Formula & Space group & System & Theory & Remark & Result & experiment \\
\hline
PrNdZn$_{2}$Sb$_{2}$O$_{2}$ & P4mm & - & hybrid DFT (HSE06) & 4f levels left out & calculated direct gap E$_{g}$^dir 0.78 eV & - \\
MnGa$_{2}$PoO$_{8}$ & Cmmm & - & DFT (r2SCAN) & - & calculated direct gap E$_{g}$^dir 0.32 eV; calculated electronic band gap E$_{g}$ with SOC included 0.35 eV & - \\
delafossite LuAgO$_{2}$ & - & - & GW (G0W0@r2SCAN) & - & calculated direct gap E$_{g}$^dir 4.65 eV; QP renormalization factor Z$_{VBM}$ 0.76; renormalisation factor Z at the conduction-band minimum 0.79; calculated electronic band gap E$_{g}$ with SOC included 3.89 eV; calculated lowest direct energy gap with spin–orbit effects 4.59 eV & - \\
Cs$_{2}$TlCoF$_{6}$ & Immm & - & hybrid DFT (HSE06) & - & calculated direct gap E$_{g}$^dir 2.67 eV; calculated electronic band gap E$_{g}$ with SOC included 2.64 eV & - \\
defect chalcopyrite CdIn2Te4 & I-4 & on the r2SCAN+rVV10 structure & r2SCANh & - & calculated direct gap E$_{g}$^dir 1.82 eV & smallest direct gap 1.25 eV (293 K, unpolarized, optical absorption) \\
C$_{36}$H$_{26}$Cl$_{2}$N$_{2}$O$_{8}$ & P$\bar{1}$ & - & r2SCAN+rVV10 & - & calculated direct gap E$_{g}$^dir 2.20 eV & - \\
SiO2 & P6/mmm & - & hybrid DFT (HSE06) & - & calculated direct gap E$_{g}$^dir 7.13 eV & SiO2 (P42/mnm): optical gap 8.75 eV (single crystal, 290 K, optical absorption threshold) \\
Ag$_{3}$NbSe$_{4}$ & P$\bar{4}$3m & - & hybrid DFT (HSE06) & - & calculated direct gap E$_{g}$^dir 2.57 eV; calculated electronic band gap E$_{g}$ with SOC included 2.15 eV & - \\
YScCr$_{2}$O$_{8}$ & F222 & - & hybrid DFT (HSE06) & - & calculated direct gap E$_{g}$^dir 2.18 eV & - \\
K$_{3}$OBr & Pm$\bar{3}$m & - & hybrid DFT (HSE06) & - & calculated direct gap E$_{g}$^dir 2.20 eV; calculated electronic band gap E$_{g}$ with SOC included 2.19 eV & - \\
LaMo2F11 & Ibam & - & hybrid DFT (HSE06) & - & calculated direct gap E$_{g}$^dir 2.91 eV & - \\
La$_{2}$CdRhO$_{6}$ & P2$_{1}$/c & - & hybrid DFT (HSE06) & - & calculated direct gap E$_{g}$^dir 1.55 eV & - \\
Be$_{2}$TeSe & I$\bar{4}$2d & - & hybrid DFT (HSE06) & - & calculated direct gap E$_{g}$^dir 2.95 eV; calculated electronic band gap E$_{g}$ with SOC included 2.74 eV; calculated lowest direct energy gap with spin–orbit effects 2.74 eV & - \\
K₂Pd₃S₆U & Fmmm, no. 69 & - & hybrid DFT (HSE06) & - & calculated direct gap E$_{g}$^dir 1.76 eV & - \\
Tl$_{2}$NiTiO$_{6}$ & C2/m & - & hybrid DFT (HSE06) & - & calculated direct gap E$_{g}$^dir 1.81 eV; calculated electronic band gap E$_{g}$ with SOC included 1.69 eV & - \\
Ni3Ge2O5(OH)4 & P31m & - & hybrid DFT (HSE06) & - & calculated direct gap E$_{g}$^dir 3.15 eV & - \\